DFT results

Ni2Ta11Se8 in Pnnm / r²SCAN / mean atomic volume 19 Å3/atom [experimental value: volume 18.81 Å³/atom (293 K, diffraction)]
Zr9Cu2P4 (zirconium copper phosphide) in No. 127 / r²SCAN / L* 75 / a* value 2 / CIE 1976 b* coordinate 5 / chroma in the CIE L*a*b* colour space 5